DFT results

We ran r²SCAN+rVV10 on TiLa3Sb5 (P63/mcm) and found that its constant-volume heat capacity (Cv, 50 K) is 103.5 J/(mol K), its constant-volume heat capacity (Cv, 100 K) is 177.3 J/(mol K), its constant-volume heat capacity (Cv, 200 K) is 210.6 J/(mol K), its constant-volume heat capacity (Cv, 298 K) is 217.8 J/(mol K), its constant-volume heat capacity (Cv, 600 K) is 223.2 J/(mol K) and its constant-volume heat capacity (Cv, 1000 K) is 224.1 J/(mol K). Experiment gives TiLa3Sb5 (P63/mcm) a heat capacity of 224 J/(mol K) (single crystal, 300 K, relaxation calorimetry). When ZnPd2RuSc4 (R-3m) is calculated with PBEsol+DMFT, the γ is 11.032 mJ/(mol K²).